{"compound": "Ti₂NdNaO₆", "space_group": "P2₁/m", "method": "r2SCAN", "E_f [eV/atom]": -3.3}
{"compound": "In₃Cd₂Co₂Hf₄", "space_group": "P2/m", "method": "r2SCAN", "maximum local moment m_max [Bohr magnetons]": 0.83, "magnetic polarization J [T]": 0.00, "spin polarization ratio at the Fermi energy (absolute value) [%]": 0.0, "ferromagnetic stabilization energy relative to the lowest competing magnetic order [meV per magnetic atom]": -9}
{"compound": "TaNbTi₂N₄", "space_group": "Cmmm", "method": "PBEsol", "lowest optical phonon frequency at Γ (imaginary shown as negative) [cm⁻¹]": 121.9}
{"compound": "Y₂CaTe₂Br₄", "space_group": "C2/m", "method": "r2SCAN", "crystal density [g/cm3]": 4.05, "ΔE vs. competing phases [meV atom⁻¹]": 22, "E_coh [eV/atom]": 4.26}
{"compound": "InTe", "space_group": "P-6m2", "system": "sheet, 1 layer", "method": "PBE+D3(BJ)", "cleavage energy Ecl [J m-2]": 0.3}
{"compound": "Th₃CuPO₅", "space_group": "P3m1", "system": "temperature: 300", "method": "Boltzmann equation in PET-OMat, on a structure that the potential relaxed and DFT didn't", "MLIP-BTE ⟨κ_lat⟩ at 300 K [W/m-K]": 6.48, "BTE-calculated κ_latt in the direction of easiest heat flow at 300 K (ML interatomic potential) [W/m-K]": 8.69, "lowest directional lattice thermal conductivity at 300 K from the Boltzmann transport equation with a machine-learning interatomic potential [W/m-K]": 2.07, "max-to-min anisotropy ratio of the phonon thermal conductivity at 300 K from BTE calculations with a machine-learned force field": 4.20, "direction-averaged LTC in the isotopically pure limit at 300 K (MLP-based phonon BTE) [W/m-K]": 6.50, "avg. phonon linewidth/frequency (300 K, BTE, ML potential) [%]": 2.4}
{"compound": "Pd₂KP₂", "space_group": "P4/mmm", "method": "r2SCAN", "volume [Å³/atom]": 21}
{"compound": "MnPb₂TeO₆", "space_group": "R3", "method": "r2SCAN+U", "maximum local moment m_max [Bohr magnetons]": 4.19, "magnetic polarization J [T]": 0.00, "ferromagnetic stabilization energy relative to the lowest competing magnetic order [meV per magnetic atom]": -26}
{"compound": "zinc-doped GaSb with a dopant concentration of 10^18.6 cm⁻³, annealed at 400 °C after growth at 400 °C, an anion share of 1 and a hydrogen partial pressure of 10^−1 bar", "method": "VASP (PBEsol with hybrid band edges)", "remark": "in holes, at the solubility limit", "log10 of the doping limit in cm⁻³": 20.21}
{"compound": "U₈O₁₉", "space_group": "P6₃/mcm", "method": "r2SCAN+U", "incompressibility [GPa]": 141}
{"compound": "H|Si5|H at +1.5% strain with 8×10¹² holes per cm²", "method": "r2SCAN", "Stark-induced change in the band gap [meV]": -60}
{"compound": "MoSSe", "space_group": "P-6m2", "system": "neutral antisite Se on the Mo sublattice (next to 6 Se), 24-atom simulation cell, with respect to the elemental phases", "method": "PET-OMat-S (machine-learned potential)", "remark": "doubtful: it includes the strain energy of another functional's geometry", "formation energy [eV]": 5.2}
{"compound": "Al₂ScLu", "space_group": "Fm-3m", "method": "r2SCAN", "crystal density [g/cm3]": 5.63, "ΔE vs. competing phases [meV atom⁻¹]": 22, "E_coh [eV/atom]": 4.32, "Fermi-level density of states [per eV per atom]": 0.29}
{"compound": "calcium dichloride (CaCl₂)", "space_group": "P4₂/nmc", "method": "r2SCAN+rVV10", "volume [Å³/atom]": 25, "experiment": "CaCl2 (Pnnm): volume = 28.09 Å³/atom (diffraction)"}
{"compound": "1T-hafnium(IV) selenide", "system": "P-on-Se substitution, 25% P substitution", "method": "LDA", "calculated energy gap between occupied and unoccupied states [eV]": 0.000}
{"compound": "Cr3TeBr7", "space_group": "P3m1", "method": "r2SCAN+rVV10", "volume [Å³/atom]": 27}
{"compound": "GaPtSr₂Ge₂", "space_group": "Imm2", "method": "r2SCAN+rVV10", "net spin moment [Bohr magnetons per atom]": 0.0}
{"compound": "Ba(OH)Cl·2H2O", "space_group": "P4/nmm", "method": "PBEsol", "net spin moment [Bohr magnetons per atom]": 0.0}
{"compound": "cubic Laves phase W₂Hf", "system": "uniaxial [111] strain of +0.5%", "method": "PBE", "DOS within ~0.2 eV of EF [states/eV per atom]": 0.436, "strain energy [meV atom⁻¹]": 0.376, "σ (uniaxial, tension positive) [GPa]": 1.342}
{"compound": "titanium oxide sulfate (TiO(SO₄))", "space_group": "P4/n", "method": "r2SCAN+D4", "E_f [eV/atom]": -2.2, "experiment": "TiO(SO4) (phase not stated): formation enthalpy = -1637 kJ/mol (298 K)"}
{"compound": "Pd₂SrP₂", "space_group": "Fmmm", "method": "PET-OMAD-S (machine-learned potential)", "incompressibility [GPa]": 113}
{"compound": "Ga₂ZrLi", "space_group": "P4/mmm", "method": "r2SCAN+rVV10", "E_f [eV/atom]": -0.5}
{"compound": "AlAgSiSe₄", "space_group": "I-4", "method": "r2SCAN", "E_f [eV/atom]": -0.6}
{"compound": "ZnHgF₃", "space_group": "P-31m", "method": "r2SCAN", "dimensionless Fröhlich parameter α (electrons)": 3.11, "Fröhlich polaron binding energy for electrons [meV]": 120.4, "Fröhlich αh": 5.78, "⟨ħω_LO⟩ [meV]": 37, "high-frequency relative permittivity used in polaron modelling": 2.81, "total (electronic + ionic) dielectric constant used for polaron modeling": 7.9}
{"compound": "Ni₄Li₃F₁₈", "space_group": "R3", "method": "r2SCAN+U", "crystal density [g/cm3]": 3.82, "ΔE vs. competing phases [meV atom⁻¹]": 23}
{"compound": "BaGaN", "space_group": "P4/nmm", "method": "r2SCAN+rVV10", "net spin moment [Bohr magnetons per atom]": 0.0}
{"compound": "PbIBr", "space_group": "Pmn21", "method": "rev-vdW-DF2", "crystal density [g/cm3]": 6.16, "ΔE vs. competing phases [meV atom⁻¹]": 41}
{"compound": "MoBeSi", "space_group": "P4/nmm", "method": "r2SCAN", "crystal density [g/cm3]": 6.05, "E_coh [eV/atom]": 4.85, "Fermi-level density of states [per eV per atom]": 0.578}
{"compound": "Al₂RhLi", "space_group": "Fm-3m", "method": "r2SCAN", "crystal density [g/cm3]": 5.05, "E_coh [eV/atom]": 4.29, "Fermi-level density of states [per eV per atom]": 0.35}
{"compound": "BNTe", "space_group": "P321", "method": "r2SCAN with independent particles and r2SCAN's gap", "independent-particle electronic dielectric constant": 17.02, "polarization anisotropy of the absorption onset [eV]": 0.31}
{"compound": "InTlSiS₄", "space_group": "I222", "method": "HSE06", "calculated electronic band gap [eV]": 3.4}
{"compound": "Fe5Pt3", "space_group": "Cmmm", "method": "r2SCAN", "crystal density [g/cm3]": 13.23, "E_coh [eV/atom]": 5.29, "Fermi-level density of states [per eV per atom]": 0.53}